r2SCAN run on LaCoC₂ [Cc], (010)-oriented surface, outermost layer C, subsurface LaCoC finished: outward displacement of the outermost C atoms relative to the slab centre = -0.45 Å
r2SCAN+U run on FrMoF6 [Immm] finished: saturation magnetization = 0.047 T
r2SCAN run on ScTl₂BiSe₄ [P2/m], neutral bismuth antisite on the thallium site (Bi_Tl) (site 1 of 2), pure-element reservoirs, 32-atom supercell finished: defect formation energy = 2.03 eV
PET-MAD-S 1.6+D3(BJ) (machine-learned potential) run on ZrTeFI [P1] finished: average volume per atom = 25.1 A^3/atom
r2SCAN run on Rh₃PtGe₂ [Pmc2₁] finished: mean net atomic charge of Rh from Bader analysis = -0.25 e, mean net atomic charge of Pt from Bader analysis = -0.45 e, mean net atomic charge of Ge from Bader analysis = 0.60 e
r2SCAN run on RuSi₂ [Cmce] finished: ρ_calc = 6.25 g/cm³, energy relative to competing phases = -47 meV/atom, cohesive energy of the solid = 5.78 eV/atom
r2SCAN run on LaBi3Mn4O12 [Pm] finished: saturation magnetization = 0.78 T, spin polarisation at the Fermi level = 100 %
r2SCAN+U+rVV10 run on Fe₃(PO₄)₂·8H₂O [C2/m] finished: bulk elastic modulus = 50 GPa
PBE+D3 run on BaHgS₂ [Pmc2₁] finished: average volume per atom = 27.6 A^3/atom; vs expt.: volume = 27.86 Å³/atom (296 K, diffraction)
r2SCAN run on BaSn(PO₄)₂ [P-3] finished: Vzz at the Ba nucleus = 8.65 ×10²¹ V/m², EFG asymmetry parameter η at the Ba site = 0.00, absolute value of the nuclear quadrupole coupling constant of barium = 49.4 MHz, highest ν_NQR(Ba) = 24.7 MHz, Vzz at the Sn nucleus = -3.32 ×10²¹ V/m², EFG asymmetry parameter η at the Sn site = 0.00
r2SCAN run on Tl2Cr2O7 [R3m] finished: formation energy = -1.49 eV/atom
r2SCAN+rVV10 run on La₄Si₄I₃ [C2/m] finished: formation energy = -1.21 eV/atom
r2SCAN+U and HSE06 run on CuNiV₄O₁₂ [C2] finished: total (electronic + ionic) dielectric constant = 9.2
r2SCAN+rVV10 run on Cs₂La₂US₆ [C2/m] finished: distance to the convex hull = 32 meV/atom, cohesive energy of the solid = 5.21 eV/atom, ρ_calc = 4.32 g/cm³, energy of formation including the spin-orbit interaction = -2.077 eV/atom
r2SCAN+rVV10 run on Al₀.₆Si₀.₄O₁.₀₉₃N₀.₄₀₄ glass (remark: a learned potential made the glass) finished: cv (harmonic, 100 K) = 0.214 J/g·K, cv (harmonic, 150 K) = 0.379 J/g·K, cv (harmonic, 200 K) = 0.526 J/g·K, cv (harmonic, 250 K) = 0.650 J/g·K, cv (harmonic, 300 K) = 0.751 J/g·K, cv (harmonic, 400 K) = 0.898 J/g·K
r2SCAN with hybrid band edges run on Al₀.₅La₀.₅O₁.₀₉N₀.₂₇/4H-SiC (remark: a learned potential made the glass; this method failed a lab check: barrier for electrons) finished: CBO (Al₀.₅La₀.₅O₁.₀₉N₀.₂₇ minus 4H-SiC) = 0.829 eV
PBEsol run on KRb₅Ag₂Br₄ [C2/m], -0.75% axial strain in the [100] direction finished: strain energy = 0.075 meV/atom, uniaxial tensile stress (negative in compression) = -0.078 GPa
r2SCAN+U run on NiIrF₆ [P-31c] finished: pressure derivative of the band gap = -3.3 meV/GPa, theoretical hydrostatic deformation potential of the gap (dE_g/dlnV) = 0.20 eV, theoretical logarithmic volume derivative of the minimum direct bandgap = 0.16 eV, d(log moment)/d(log volume) = -0.01, incompressibility K = 60.7 GPa
PET-OMat-S (machine-learned potential) run on EuNi₂In₂ [C2/m] finished: minimum optical phonon frequency ω_min at the Γ point (imaginary modes negative) = 72.48 1/cm
r2SCAN with HSE06 band edges run on Ba₂MgB₆O₁₂ [R-3], silicon on the boron site (Si_B), at the defect's most favorable μ limit finished: formation energy at the VBM for charge state +1 = -1.45 eV, formation energy at the VBM for charge state 0 = 3.21 eV, formation energy at the VBM for charge state -1 = 7.23 eV
r2SCAN run on Gd₂Au₂Sn [P4/mbm], (100)-oriented surface, outermost layer a half-occupied layer of Sn, subsurface Au finished: work function Φ = 4.18 eV
r2SCAN run on sodium hydrazinidoborane [P2₁/c] finished: theoretical Eg^dir = 4.90 eV
r2SCAN run on NbNi₉Sn₂ [P4/mmm] finished: shear modulus μ = 90.1 GPa, Young's modulus = 235 GPa, Poisson coefficient = 0.30, ρ_calc = 9.60 g/cm³, incompressibility K = 198 GPa, universal anisotropy index A^U = 0.30
r2SCAN+rVV10 shifted to the HSE06 gap run on BiPdScSe₃ [P2₁/m] finished: refractive index n at 6° from [100] (λ = 589 nm) = 3.94, refractive index at 589 nm for light polarized nearly perpendicular to the ab plane = 5.03, refractive index along the b axis at 589 nm = 5.24
HSE06 run on interfacial Cl interstitial, Ti₅Si₃(0001) on Si₀.₅Ge₀.₅(111), 1.88×10¹⁴ cm⁻² (remark: the contact is strongly strained; a lone dopant may differ; an idealized interface; the same calculation in r2SCAN failed its lab check) finished: partitioning energy (bulk Ti₅Si₃ minus bulk Si₀.₅Ge₀.₅) = -4.03 eV
r2SCAN run on hexagonal gallium monophosphide, (11-20) plane strained biaxially by -1.5% finished: out-of-plane strain normal to (11-20) = 0.853 %
r2SCAN run on Ni5GeP2 [Immm] finished: avg. Bader vol. (Ni) = 10.6 Å3, avg. Bader vol. (Ge) = 14.8 Å3, avg. Bader vol. (P) = 13.4 Å3
r2SCAN+rVV10 run on AgBi [P2₁/m] finished: bulk elastic modulus = 75 GPa
LAK run on SbP₃ [R3] finished: average volume per atom = 24.7 A^3/atom
r2SCAN run on Y₅IrZn₄ [P4/mmm] finished: 4d-projected electron count per Y site in the occupied bands = 2.4, Y 4d-band center vs. EF (occupied states) = -1.95 eV, 5d-projected electron count per Ir site in the occupied bands = 8.1, Ir 5d-band center vs. EF (occupied states) = -2.46 eV, 3d-projected electron count per Zn site in the occupied bands = 9.9, Zn 3d-band center vs. EF (occupied states) = -7.23 eV
WC run on Ag2Cr2O7 [P-1], Mg substituting for Ag (5-fold site), 1 in 8 (remark: doubtful: it includes the strain energy of another functional's geometry) finished: substitution energy = -4.24 eV
r2SCAN run on La₃Ga₃Al₂O₁₂ [Ia-3d] finished: ρ_calc = 5.88 g/cm³, energy relative to competing phases = 28 meV/atom, cohesive energy of the solid = 6.12 eV/atom